crystal  symmetry  case  method  remark  result  experiment
rhombohedral MgSc  #166  -  PBEsol  -  average linear thermal expansion coefficient at 300 K 14.04 ppm/K; Grüneisen parameter at 300 K 1.242; constant-pressure heat capacity at 300 K 48.98 J/(mol K); entropy at 298.15 K 64.50 J/(mol K)  -
rhombohedral NaHF2  #166  -  PBEsol  -  min. optical phonon freq. at Γ (imag. as negative) 152.3 cm⁻¹; average linear thermal expansion coefficient at 300 K 30.80 ppm/K; linear thermal expansion coefficient perpendicular to the c axis at 300 K 43.72 ppm/K; CTE ∥ c at 300 K 4.958 ppm/K; Grüneisen parameter at 300 K 1.210; constant-pressure heat capacity at 300 K 70.72 J/(mol K)  heat capacity 75 J/(mol K) (298 K)
cubic AlP2  #205  -  PBEsol, harmonic  -  PBEsol first phonon gap edge ratio (upper/lower, 1 if gapless) 1.3; zero-point vibrational energy calculated with PBEsol 47.1 meV/atom; vibrational contribution to the entropy at T = 298 K from DFT-PBEsol 73.2 J/(mol K)  -
cubic CsNaSiF6  #216  temperature: 300  PET-MAD, anharmonic (SCPH), at 300 K, on a structure that the potential relaxed and DFT didn't  -  volume at 300 K from SCPH with a machine-learned potential 16.78 Å³/atom; S_vib (300 K, SCPH, MLIP) 225.0 J/(mol K)  -
orthorhombic TiNiH  #51  double counting: fixed, kelvin: 600  PBEsol+DMFT at 600 K with a fixed double counting  -  smaller of the magnetic-ion shares of the valence and conduction band edge states in DMFT, taken as 0 when no gap exists or a wide band sets it 0.0 %; electronic heat capacity coefficient by DMFT 12.9 mJ/(mol K²)  -
alpha-CsCl  Pm-3m  at 6 GPa  PET-OMAD-S (machine-learned potential)  -  average linear thermal expansion coefficient at 300 K 18.45 ppm/K; Grüneisen parameter at 300 K 1.768; constant-pressure heat capacity at 300 K 49.78 J/(mol K); entropy at 298.15 K 83.60 J/(mol K)  CsCl (CsCl structure, Pm-3m) at ambient pressure: linear thermal expansion coefficient 47 10⁻⁶/K (300 K, X-ray diffraction); CsCl (Pm-3m) at ambient pressure: Grüneisen parameter 1.97 (expansion), heat capacity 52.5 J/(mol K) (298.15 K, evaluated compilation), standard entropy 101.17 J/(mol K) (298 K)
trigonal LiCu2Zn2Ga  #164  -  PBEsol, quasi-harmonic to first order, at constant pressure, with the electrons' part, if any  -  molar heat capacity C_p at 300 K using the PBEsol functional 144.6 J/(mol K)  -
orthorhombic Mo2ZnB2  #59  -  a learned potential, quasi-harmonic to first order, at constant pressure, on a structure that the potential relaxed and DFT didn't  -  MLIP-predicted specific heat at constant pressure at 300 K 98.0 J/(mol K)  -
monoclinic HgCdO2  #8  -  PET-MAD, harmonic (on a structure that the potential relaxed and DFT didn't)  -  MLIP ratio of the top to the bottom of the first phonon gap (1 if gapless) 1.05; ZPE (MLIP) 45.3 meV/atom; S_vib (298 K, MLIP) 125.2 J/(mol K); MLIP harmonic C_V(298 K) 85.6 J/(mol K)  -
monoclinic ThB2P2O10  #7  -  PET-MAD, harmonic, at constant volume, on a structure that the potential relaxed and DFT didn't  -  MLIP harmonic C_V(298 K) 228 J/(mol K)  -
pyrite-type AuSb2  -  8 GPa  PBEsol  -  min. optical phonon freq. at Γ (imag. as negative) 33.09 cm⁻¹; average linear thermal expansion coefficient at 300 K 5.379 ppm/K; Grüneisen parameter at 300 K 1.159; constant-pressure heat capacity at 300 K 73.50 J/(mol K); entropy at 298.15 K 126.69 J/(mol K)  AuSb2 (Pa-3) at ambient pressure: heat capacity 79.5 J/(mol K) (298 K), standard entropy 119.2 J/(mol K) (298 K)
hexagonal PuCo3B2  #191  -  PET-OMat, quasi-harmonic to first order, at constant pressure (on a structure that the potential relaxed and DFT didn't)  -  MLIP-predicted specific heat at constant pressure at 300 K 127.2 J/(mol K)  -
cubic NbZn2  #227  element: Zn  PBEsol, harmonic, at constant volume  -  vibrational heat capacity at 298 K from PBEsol harmonic phonon calculations 70.2 J/(mol K)  -
NaCoF3  Pnma  -  harmonic phonons (r2SCAN+U, with PBEsol+U's Born charges)  -  ratio of upper to lower edge of the lowest phonon band gap (r2SCAN+U, 1 if no gap) 1.05; r2SCAN+U ZPE 45.6 meV/atom; vibrational entropy at 298 K (r2SCAN+U) 126.5 J/(mol K); harmonic lattice specific heat at T = 298 K at the r²SCAN+U level 109.5 J/(mol K)  -
tetragonal Ge2C  #141  -  PET-OMAD-S (machine-learned potential)  -  min. optical phonon freq. at Γ (imag. as negative) 112.4 cm⁻¹; average linear thermal expansion coefficient at 300 K 5.206 ppm/K; Grüneisen parameter at 300 K 0.843; constant-pressure heat capacity at 300 K 60.33 J/(mol K); entropy at 298.15 K 68.13 J/(mol K)  -
PtS-type PtO  -  -  r2SCAN, harmonic, at constant volume  -  lattice specific heat at 298 K in the harmonic approximation (r2SCAN) 37.6 J/(mol K)  -
hexagonal YCo3B2  #191  -  PBEsol  -  average linear thermal expansion coefficient at 300 K 7.587 ppm/K; Grüneisen parameter at 300 K 1.555; constant-pressure heat capacity at 300 K 126.54 J/(mol K); entropy at 298.15 K 131.16 J/(mol K)  -
Ba3SnO  P63/m  element: Ba  PBEsol, harmonic, at constant volume  -  vibrational heat capacity at 298 K from PBEsol harmonic phonon calculations 121.0 J/(mol K)  -
rock-salt TlCl  -  temperature: 300  self-consistent phonons (a learned potential corrected by r2SCAN+rVV10, on DFT's structure as the potential relaxed it when warm)  -  vibrational entropy at 300 K from SCPH with an r2SCAN-corrected machine-learning potential 111.6 J/(mol K); dynamical stabilization temperature (SCPH, r2SCAN-corrected potential) 0.0 K  TlCl (Pm-3m): standard entropy 26.59 cal/(mol K) (298 K)
tetragonal HfZr2N3  #139  -  PBEsol  -  min. optical phonon freq. at Γ (imag. as negative) 145.6 cm⁻¹; average linear thermal expansion coefficient at 300 K 5.889 ppm/K; Grüneisen parameter at 300 K 1.730; constant-pressure heat capacity at 300 K 119.76 J/(mol K); entropy at 298.15 K 120.12 J/(mol K)  -
Cu2HgCdIn2  Pmma  -  a learned potential, quasi-harmonic to first order, at constant pressure, on a structure that the potential relaxed and DFT didn't  -  MLIP-predicted specific heat at constant pressure at 300 K 151.2 J/(mol K)  -
orthorhombic KLa2CuTeS3  #63  element: Cu  PBEsol, harmonic, at constant volume  -  vibrational heat capacity at 298 K from PBEsol harmonic phonon calculations 189.6 J/(mol K)  -
trigonal YIrH3  #164  element: H  PET-OMat, harmonic (on a structure that the potential relaxed and DFT didn't)  -  MLIP ratio of the top to the bottom of the first phonon gap (1 if gapless) 2.18; ZPE (MLIP) 128.5 meV/atom; S_vib (298 K, MLIP) 87.0 J/(mol K); MLIP harmonic C_V(298 K) 69.5 J/(mol K); average vibrational frequency of H from a machine-learning potential 1060 cm⁻¹; √⟨u²⟩ per Cartesian direction for H at T = 298 K (machine-learned force field) 0.165 angstrom  -
rock-salt CsBr  -  -  PBEsol  -  average linear thermal expansion coefficient at 300 K 38.30 ppm/K; Grüneisen parameter at 300 K 1.643; constant-pressure heat capacity at 300 K 52.34 J/(mol K); entropy at 298.15 K 116.94 J/(mol K)  CsBr (CsCl structure, Pm-3m): heat capacity 51.8 J/(mol K) (300 K); CsBr (Pm-3m): Grüneisen parameter 1.98, standard entropy 113 J/(mol K) (298 K); CsBr (cubic, Pm-3m): linear thermal expansion coefficient 48 10⁻⁶/K (single crystal)
MoAlB MAB phase  -  -  PBEsol  -  min. optical phonon freq. at Γ (imag. as negative) 177.8 cm⁻¹; average linear thermal expansion coefficient at 300 K 6.725 ppm/K; Grüneisen parameter at 300 K 1.598; constant-pressure heat capacity at 300 K 58.20 J/(mol K); entropy at 298.15 K 51.63 J/(mol K)  linear thermal expansion coefficient 9.5 10⁻⁶/K (polycrystal, 298 to 1573 K, push-rod dilatometry), standard entropy 53.31 J/(mol K) (layered orthorhombic MoAlB, ceramic, 298 K, relaxation calorimetry)
cubic ZrTc2  #227  -  PBEsol, harmonic  -  PBEsol first phonon gap edge ratio (upper/lower, 1 if gapless) 1; zero-point vibrational energy calculated with PBEsol 28.3 meV/atom; vibrational contribution to the entropy at T = 298 K from DFT-PBEsol 104.4 J/(mol K)  -
antifluorite Rb2Se  #225  -  PBEsol  -  average linear thermal expansion coefficient at 300 K 28.20 ppm/K; Grüneisen parameter at 300 K 1.344; constant-pressure heat capacity at 300 K 76.44 J/(mol K); entropy at 298.15 K 155.76 J/(mol K)  heat capacity 74.7 J/(mol K) (298.15 K)
ScInN2  R-3m  -  PBEsol  -  constant-pressure heat capacity at 300 K 81.84 J/(mol K); entropy at 298.15 K 80.12 J/(mol K); direction-averaged n(0) 3.015; birefringence (n_e − n_o) -0.088  -
Nb5B3C  Cmcm  -  PBEsol, quasi-harmonic to first order, at constant pressure, with the electrons' part, if any  -  molar heat capacity C_p at 300 K using the PBEsol functional 174.6 J/(mol K)  -
rhombohedral Y2O3  #167  -  PBEsol, harmonic, at constant volume  -  vibrational heat capacity at 298 K from PBEsol harmonic phonon calculations 102.0 J/(mol K)  Y2O3 (cubic, Ia-3): heat capacity 104 J/(mol K) (300 K)
K4H3Br  Pm-3m  -  PBEsol  doubtful  average linear thermal expansion coefficient at 300 K 53.11 ppm/K; Grüneisen parameter at 300 K 1.837; constant-pressure heat capacity at 300 K 190.00 J/(mol K); entropy at 298.15 K 287.20 J/(mol K)  -
hexagonal NaSnN  #186  -  PBEsol  -  entropy at 298.15 K 81.00 J/(mol K)  -